crystal, symmetry, system, functional, remark, result
cubic Na8SnSb4, "Fd-3m, no. 227", -, r²SCAN+rVV10, -, mean electron effective mass 0.23 electron masses
Li2SnO3, C2/c, -, GGA-PBEsol, -, highest zone-centre vibration of the computed cell 638.9 cm⁻¹
tetragonal FeNi2RhN, "P4/mmm, no. 123", -, HSE, -, calculated band gap 0.00 eV
PdSe2/MoSSe heterobilayer, -, -, r²SCAN+rVV10 with HSE06 band edges, this method failed a lab check: barrier for holes, hole barrier from the lower sheet into the upper 0.363 eV
β-Mn2V2O7, C2/m, "(010) surface, ending in Mn over 2 O", r²SCAN+U, -, tensile surface stress averaged over directions -0.1 N/m
β-Ga2O3(-201) with an YSb overlayer, -, -, r²SCAN, -, interface energy -2.66 J/m²
TiMoN2, P63/mmc, +0.75% shear strain between [1-100] and [0001], r²SCAN, -, density of states within about 0.2 eV of the Fermi level 0.424 states/eV per atom; energy relative to the unstrained cell 0.387 meV/atom; shear stress 1.656 GPa
orthorhombic Ga2Al3P3Sb2, "Imm2, no. 44", -, DD-r²SCANH, -, calculated smallest direct gap 1.630 eV
Ag5Cd8, I-43m, -, r²SCAN, "metallic, and in good metals electrons carry most of the heat", bulk over shear modulus 1.92; longitudinal sound speed 3.77 km/s; transverse sound speed 2.09 km/s; mean sound speed 2.33 km/s; Debye temperature 258 K; minimum lattice thermal conductivity 0.61 W/(m K)
Ba4Ti3O10, Fmm2, -, r²SCAN, -, highest polar longitudinal frequency 675 cm-1
PtSnO4, Cmmm, -, r²SCAN shifted to the HSE06 gap, -, refractive index at 589 nm (along a) 2.39; refractive index at 589 nm (along b) 2.29; refractive index at 589 nm (along c) 2.58
trigonal TaNbPt2Se6Te2, "P3m1, no. 156", 1 + 1 superlattice, HSE06+D3(BJ), doubtful: it includes the strain energy of another functional's geometry, formation energy -0.52 eV per atom
trigonal Na2MnF6, "P-31m, no. 162", spins alternating (10-10) planes, HSE, -, largest spin moment on one atom 2.662 μB; energy relative to the ferromagnetic start -0.02 meV per Mn atom
cubic Cd8Te7Se(210) slab, "F-43m, no. 216", -, r²SCAN+rVV10, -, surface energy 0.57 J/m²
TlSbO3, P6322, -, r²SCAN+SOC, -, valence spin splitting 0.00 meV; conduction spin splitting 17 meV
monoclinic Rb2GdScO4, "P2/c, no. 13", -, "PBEsol ΔSCF, scaled to measurement", -, estimated energy of Ce³⁺'s lowest 4f-5d absorption 2.16 eV
cubic Fr2CuAmBr6, "Fm-3m, no. 225", -, HSE, -, calculated band gap 1.09 eV
Cd3Zn5Br16, P2/m, (100) surface, r²SCAN+rVV10, -, surface energy 0.22 J/m²
monoclinic C2N4O4S3, "C2/c, no. 15", at 4.5 GPa, PET-OMAD-S+D3(BJ) (machine-learned potential), without LO-TO splitting, highest zone-center phonon frequency 1546 cm⁻¹
"amorphous HfO2-Ta2O5-BaO (30.3 mol% BaO and 21.2 mol% Ta2O5, balance HfO2)", -, -, r²SCAN+rVV10, a learned potential made the glass, harmonic heat capacity (100 K) 0.134 J/(g K); harmonic heat capacity (150 K) 0.187 J/(g K); harmonic heat capacity (200 K) 0.228 J/(g K); harmonic heat capacity (250 K) 0.258 J/(g K); harmonic heat capacity (300 K) 0.281 J/(g K); harmonic heat capacity (400 K) 0.310 J/(g K)
orthorhombic Rb8Bi2Se, "Immm, no. 71", -, r²SCAN shifted to the HSE06 gap+SOC, -, refractive index at long wavelengths 2.71; electronic permittivity 7.36; refractive index at 589 nm 2.66; birefringence at long wavelengths 0.080; birefringence at 589 nm 0.376; onset of direct absorption at 1 per μm 0.55 eV
Cs2Mg8Te9, Pm-3m, (111) surface, r²SCAN+rVV10, -, surface ionization energy 3.82 eV
tetragonal Ag2GaBO4, "I-4, no. 82", -, r²SCAN+SOC, -, r2SCAN gap with the coupling 0.86 eV
PVS4, P-1, -, vdW-DF, -, density of states within about 0.4 eV of the Fermi level 0.349 states/eV per atom; largest spin moment on one atom 1.291 μB